We ran PBEsol on chalcopyrite AgInSe2 (I-42d) and found that its volume is 27.3 Å³/atom. Experimentally, AgInSe2 (I-42d) has a volume of 27.27 Å³/atom (diffraction).

When D022 TiAl3 (+1.5% biaxial strain in the (001) plane, other dimensions held) is calculated with PBE, the frequency of the lowest Γ-point optical mode (negative values denote imaginary frequencies) is 191.1 cm^-1.

We ran r2SCAN+rVV10 on CuCl2 (C2/c) and found that its volume is 21.0 Å³/atom. As measured, CuCl2 (C2/m) has a volume of 21.92 Å³/atom (diffraction).

We ran HSE (33% exact exchange) with Kumagai-Oba correction on GaSb, doped with 10^19.65 cm⁻³ Ge, grown at 650 °C with anion share 0 and found that its acceptor level measured from the valence-band edge is 0.0108 eV.

When GaBP2 (P-4m2) is calculated with rSCAN, the electron band mass is 0.26 m_e.

When HfWC (P3m1) is calculated with r2SCAN, the frequency of the lowest Γ-point optical mode (negative values denote imaginary frequencies) is 117.2 cm^-1.

When RbAuCl3 (I4/mmm) is calculated with PBE, the calculated band-gap energy is 0.72 eV.

When LiScPt2 (Fm-3m) is calculated with PBEsol, the volume is 15.2 Å³/atom.

When KGe3NbO9 (P-6c2) is calculated with r2SCAN+rVV10, the net spin moment is 0.00 Bohr magnetons per atom.

When GdPt5B2 (C2/m) is calculated with r2SCAN (remark: the magnetic order is undecided), the net spin moment is 0.00 Bohr magnetons per atom.

When K2Ga2Al3F13 (C2/m) is calculated with r2SCAN+rVV10, the calculated band-gap energy is 2.82 eV.

When CdHgZn2Te4 (Cm) is calculated with GLLB-SC, the directional harmonic mean hole mass ⟨1/m_h*⟩⁻¹ is 0.160 m_e.